Simulation summary

crystal; space group; case; method; volume [Å^3/atom]; measured
karrooite (magnesium dititanate); -; -; PBEsol; 11.3; volume = 11.37 Å³/atom (diffraction)
monoclinic thallium bismuth iodide (TlBiI4); C2/c; -; r2SCAN+rVV10; 44.2; -
MnNi3TeSe3; R3m; -; MACE-MPA-0 (machine-learned potential); 20.1; -
tetragonal intermetallic GdCoPb5; P4/mmm; -1% biaxial strain in the (001) plane; r2SCAN; 26.3; -